Formula & Space group & System & Method & Remark & Result & measured \\
\hline
Si & - & vacancy-mediated Sn diffusion on the Si sublattice, q = -1, unpaired electrons: 1 & HSE & - & energy barrier for three-dimensional migration 1.53 eV & - \\
keatite (SiO2) & P43212 & holes & r2SCAN+SOC & The holes are so heavy that they may hop rather than move in bands, which the calculation assumes & maximum S²σ/τ at room temperature 9.5 ×10¹⁰ W/(m K² s); maximum S²σ/τ at 600 K 9.5 ×10¹⁰ W/(m K² s); maximum S²σ/τ at 900 K 10 ×10¹⁰ W/(m K² s) & - \\
Hf-Cu-Zn compound HfCuZn₆ & P4/mmm & - & GGA-PBEsol & - & lowest zone-center optical phonon frequency (negative if imaginary) 48.83 1/cm & - \\
NaLiCO₃ & P6̄ & - & r²SCAN & - & carbon 2p occupation number per atom 1.4; band center ε_2p − E_VBM of occupied C states -6.02 eV; oxygen 2p occupation number per atom 4.9; band center ε_2p − E_VBM of occupied O states -3.12 eV & - \\
Li2MgBr4 & Cmmm & Mn on Mg's site, in the growth that favours it most & r2SCAN with HSE06 band edges & - & defect formation energy at the valence band maximum (q = +2) -1.75 eV; defect formation energy at the valence band maximum (q = -1) 5.63 eV & - \\
Pd(IO₃)₂ & Pbca & interstitial Li atom, reservoirs: phases into which the host would decompose & r2SCAN+rVV10 with HSE06 band edges & further charges may be stable & defect formation energy at the valence band maximum (q = +1) 0.42 eV; defect formation energy at the valence band maximum (q = 0) 2.53 eV & - \\
hafnium palladium antimonide Hf₃Pd₄Sb₄ & Pm & - & r²SCAN & - & bulk resistivity times mean free path along the axis where the product is largest 360 ×10⁻¹⁶ Ω m² & - \\
barium platinum arsenide Ba₁₂Pt₅As & C2/m & - & r2SCAN+rVV10 & - & EFG Vzz (As) 1.45 ×10²¹ V/m²; electric field gradient asymmetry η at the arsenic nucleus 0.11; As quadrupolar coupling magnitude 10.9 MHz; highest NQR transition frequency for As 5.46 MHz & - \\
barium strontium magnesium silicide Ba₂SrMgSi₂ & Pmc2₁ & - & PBEsol+D3(BJ) & doubtful: it includes the strain energy of another functional's geometry & mixing energy relative to BaSrSi and BaMgSi in the Pnma structure 21.37 meV atom⁻¹ & - \\
Ca2WO5 & C2/c & - & r²SCAN & - & heat of formation -2.93 eV atom⁻¹ & - \\
yttrium manganese zinc carbide Y₂MnZnC & P4/mmm & - & r²SCAN & - & log-log slope of magnetic moment versus volume 0.81; modulus of hydrostatic compression 87.0 GPa & - \\
AlB2-type LuB₂ & - & - & r²SCAN & metallic, and in good metals electrons carry most of the heat & vl 6.62 km s⁻¹; shear sound velocity 4.35 km s⁻¹; Debye-averaged speed of sound 4.76 km s⁻¹; θ_Debye 635 K; κph,min 1.7 W m⁻¹ K⁻¹ & - \\
yttrium copper zinc silicide YCuZnSi₂ & I4̄m2 & - & r²SCAN & - & unscreened intraband plasma energy 3.85 eV; first (lowest) plasmon energy 15.90 eV; absorptance averaged over the solar spectrum in the opaque limit 44 %; visible transmittance T_vis at a film thickness of 10 nm 25 %; spectral extent of optical hyperbolicity 0.00 eV; average interband dielectric loss factor ε″ over the 800–2500 nm band 34 & - \\
Y-Rh-Pt-In compound Y₂Rh₃PtIn₂ & P3m1 & - & r²SCAN & - & abs. cross section per particle volume (small sphere in water, 400–700 nm) 19 μm²/μm³; abs. cross section per particle volume (small sphere in water, 700–1350 nm) 5.2 μm²/μm³ & - \\
Ca2Si5N8 & Cc & - & r²SCAN & - & average linear TEC at T = 1000 K 4.7 ppm/K; average linear TEC at T = 1300 K 4.9 ppm/K & - \\
orthorhombic Rb₂PtS₂(011) with a trigonal HfS₂(0001) overlayer & - & - & r2SCAN+rVV10 & - & work of separation per unit area 0.48 J m⁻²; minimum atom–atom distance between film and substrate 3.28 Å; interface dipole 2.61 eV & - \\
ordered HgAs₀.₇₅P₁.₂₅ & P1 & temperature: 300 & Boltzmann equation in r2SCAN+rVV10 & - & isotropic average of the lattice thermal conductivity tensor at room temperature (Boltzmann transport, r2SCAN meta-GGA) 0.91 W m⁻¹ K⁻¹; mean phonon Γ/ω at room temperature (r2SCAN BTE) 2.67 %; ratio of coherence conductivity κc to total lattice thermal conductivity κL at room temperature (BTE with the r2SCAN functional) 6.96 % & - \\
Sm₃Cu₂CmO₈ & P4mm & - & r²SCAN & - & nearest-neighbour Cu–O distance 1.95 Å; nearest-neighbour Sm–O distance 2.29 Å; Cm–O nearest-neighbor distance 2.31 Å & - \\
BaSrLaBiO₆ & P222 & - & r²SCAN & - & Bi quadrupolar coupling magnitude 10.4 MHz; highest NQR transition frequency for Bi 1.68 MHz & - \\
Rb₃Sn₂(SO₄)₂Cl₃ & C2/m & - & r²SCAN & - & K0 21 GPa & - \\
Sr₂Ru₂As₂N & C2/m & - & r2SCAN+SOC & - & DOS within ~0.4 eV of EF 0.475 states/eV per atom & - \\
barium tin arsenide BaSnAs₂ & I4/mcm & - & HSE & - & computed bandgap energy 0.28 eV & - \\
Hf2Zr2S5Te3 & - & Cl substituting for S (site 3 of 5) in a sheet, 1 in 15 & HSE & - & WF 4.91 eV & - \\
rubidium cadmium chloride RbCdCl₃ & Pnma & Rb antisite on the Cd site & r2SCAN+rVV10 with HSE06 band edges & further charges may be stable & 0–0 transition energy for electron capture starting from charge state 0 3.33 eV; dFC (electron capture, initial charge state 0) 1.64 eV; mean phonon energy ħω for electron capture at q = 0 27 meV; lower-bound estimate of the Huang–Rhys parameter S for electron trapping in charge state 0 61.6; classical electron capture barrier for charge state 0 0.44 eV; photoluminescence peak energy for radiative recombination of a conduction-band electron with the defect in charge state 0 1.69 eV & - \\
Tb₂OSeF₂ & P6₃/m & for T = 300 K & r²SCAN & - & lattice thermal conductivity 3.5 W m⁻¹ K⁻¹; isotopically pure lattice thermal conductivity 3.5 W m⁻¹ K⁻¹; lattice thermal conductivity κL for 100 nm grains 2.5 W m⁻¹ K⁻¹; phonon thermal diffusivity 1.5 mm²/s; heat capacity at constant volume (Cv) 2.26 MJ/(m³ K); heat-capacity-weighted anharmonic linewidth-to-frequency ratio in percent 1.9 & - \\
MgZn2S3 & Cmc21 & (100) surface, 11.6 Å film & HSE & - & surface ionisation energy 7.18 eV & - \\
hexagonal Nd₂O₃(0001) with a cubic ZrN(100) overlayer & - & - & r2SCAN+rVV10 & this method failed a lab check: work of separation & work of separation per unit area 1.76 J m⁻² & - \\
lithium thallium fluoride Li₄TlF₇ & F4̄3m & - & r²SCAN & - & one-dimensional r.m.s. amplitude of vibration of lithium atoms at 0 K 0.082 Å; one-dimensional r.m.s. amplitude of vibration of thallium atoms at 0 K 0.035 Å; one-dimensional r.m.s. amplitude of vibration of fluorine atoms at 0 K 0.070 Å & - \\
cubic RbF(100) with a hexagonal MnSb(101̄0) overlayer & - & - & r2SCAN+rVV10 & - & minimum atom–atom distance between film and substrate 2.99 Å; interface dipole 0.90 eV & - \\
barium lead oxide BaPb₃O₄ & Cmmm & - & r²SCAN & doubtful & effective mass of electrons 0.18 m₀ & - \\
barium silicide BaSi & Cmcm & - & r²SCAN & - & heat of formation -0.53 eV atom⁻¹ & formation enthalpy = -100 kJ/mol, or -0.519 eV per atom (by Knudsen effusion) \\
bismuth platinum selenide BiPt₅Se₃ & Pc & - & r²SCAN & - & total magnetic moment per atom 0.00 μ_B/atom & - \\